Simulation summary

Crystal	Space group	System	Functional	Remark	Result	measured
Na3Ni2ScO6	No. 12	-	r²SCAN+U	-	E_hull 39 meV atom⁻¹; density ρ 4.33 g/cm3	-
CaVSi2O6	No. 15	-	r²SCAN+U	-	average Bader volume of Ca 11.7 Å3; average Bader volume of V 9.8 Å3; average Bader volume of Si 2.8 Å3; average Bader volume of O 14.3 Å3	-
Ca3SeS2(10-10)	No. 164	a half-occupied layer of CaSe termination above CaS	r2SCAN	-	filled surface-state position with respect to the VB maximum 0.16 eV; average surface stress (fxx + fyy)/2 (positive in tension) -0.5 N/m	-
melt-quenched amorphous 62SiO2–29CaO–9ZrO2 (mol%)	-	-	r²SCAN+rVV10	a learned potential made the glass	constant-volume specific heat (harmonic approximation, 500 K) 0.861 J/g·K; constant-volume specific heat (harmonic approximation, 600 K) 0.907 J/g·K	-
La2BiO5	No. 14	-	r²SCAN + spin-orbit coupling	The undoped crystal's own electrons and holes change the coefficient by 10 μV/K or more up to 10²⁰ per cm³ at 300 K, up to 10²⁰ at 600 K and up to 10²¹ at 900 K, and the second set's often at heavier doping and lower temperature too. Those values, of which some even have their sign reversed, hang on the gap, and on giving electrons and holes the same relaxation time. r2SCAN usually makes a gap too narrow. HSE06 gives these bands a gap of 0.11 eV	electrical conductivity per relaxation time σ/τ of the undoped material at 300 K 2.8 ×10¹⁸ per Ω m s; electrical conductivity per relaxation time σ/τ of the undoped material at 600 K 7.5 ×10¹⁸ per Ω m s; electrical conductivity per relaxation time σ/τ of the undoped material at 900 K 12 ×10¹⁸ per Ω m s	-
Zr5PdZn4	No. 123	-	r2SCAN	metallic, and in good metals electrons carry most of the heat	K/G 2.91; vl 4.83 km s⁻¹; vt 2.34 km s⁻¹; average elastic wave velocity vm 2.63 km s⁻¹; Debye temperature 297 K; minimum lattice thermal conductivity 0.76 W m-1 K-1	-
Ca2ZnTeO6	No. 148	-	r2SCAN	-	minimum Te–O interatomic distance 1.92 Å; minimum Zn–O interatomic distance 2.08 Å; minimum Ca–O interatomic distance 2.32 Å	-
Rh2ZrSi	No. 63	-	phonons alone in PBEsol, at 300 K	-	electron λ_mfp(300 K) 4.8 nm	-
ZrFeSi	No. 62	-	r2SCAN	-	formation energy per atom -0.7 eV/atom	-
BaSrSb4	No. 6	-	r²SCAN+rVV10	-	(ρλ)_max (worst transport axis) 989 ×10⁻¹⁶ Ω m²	-
Ag2MgGeS4	No. 82	missing Ge atom (VGe), at the chemical potential limit most favorable to the defect	r²SCAN with HSE06 band edges	-	defect formation energy ΔHD,q (q = +3, EF = EV) 2.09 eV; defect formation energy ΔHD,q (q = +2, EF = EV) 1.21 eV; defect formation energy ΔHD,q (q = +1, EF = EV) 2.04 eV; defect formation energy ΔHD,q (q = -1, EF = EV) 4.36 eV; defect formation energy ΔHD,q (q = -2, EF = EV) 5.03 eV; defect formation energy ΔHD,q (q = -3, EF = EV) 8.19 eV	-
ScZr2B6	No. 191	-	r2SCAN	metallic, and in good metals electrons carry most of the heat	K/G 0.98; vl 10.1 km s⁻¹; vt 6.63 km s⁻¹; average elastic wave velocity vm 7.26 km s⁻¹; Debye temperature 997 K; minimum lattice thermal conductivity 2.8 W m-1 K-1	-
AuInTe2	No. 122	-	PET-OMat-S (machine-learned potential)	without LO-TO splitting	highest phonon wavenumber at q = 0 (without LO–TO splitting) 150 1/cm	-
Gd2HfO5	Cmcm	-	HSE06	-	calculated smallest direct gap 5.59 eV; calculated band gap with SOC 5.41 eV	-
YbPo	No. 225	-	r²SCAN+rVV10	-	small-sphere absorption in water over the 400–700 nm range 4.2 μm²/μm³; small-sphere absorption in water over the 700–1350 nm range 5.8 μm²/μm³	-
TlYSn2Cl8	P-1	-	r²SCAN+rVV10	-	E_hull 58 meV atom⁻¹; energy of cohesion 3.68 eV/atom; density ρ 3.78 g/cm3; formation energy per atom including spin-orbit coupling -1.654 eV/atom	-
SrZn2Ge2	No. 12	-	vdW-DF-cx	-	calculated band gap 0.0 eV	SrZn2Ge2 (I4/mmm): band gap 0 eV (metallic, no gap)
Cr5Sn	Cmmm	-	PET-OMat-S (machine-learned potential)	-	formation energy per atom 0.2 eV/atom	-
Mg3Ga2	P4/mbm	-	r2SCAN	-	dNN(Ga–Ga) 2.59 Å; minimum Mg–Ga interatomic distance 2.78 Å	-
La3Cu2Zn2P4	No. 164	-	r2SCAN	-	unscreened Drude plasma energy 2.98 eV; smallest eigenvalue of the unscreened plasma frequency tensor 1.90 eV; ħω of the lowest plasmon 0.86 eV; spectral width of the transmission window above the plasmon 0.00 eV; αs (opaque sample) 59 %; VLT (10 nm film) 36 %	-
Hg3Ga3SbAs2Te3	No. 8	-	mBEEF	-	density of states within about 0.4 eV of the Fermi energy 0.072 states/eV per atom	-
GdNbO4	No. 13	-	PBEsol	-	cell volume per atom 12 Å3/atom	-
TiP	P63/mmc	-	r2SCAN	-	(ρλ)_max (worst transport axis) 28.5 ×10⁻¹⁶ Ω m²	-
MoTe2 monolayer/Rh(110) interface	-	-	r²SCAN+rVV10	-	unrelaxed work of separation W_sep 1.75 J m⁻²; sheet-to-surface distance 2.28 Å; contact work function 4.54 eV	-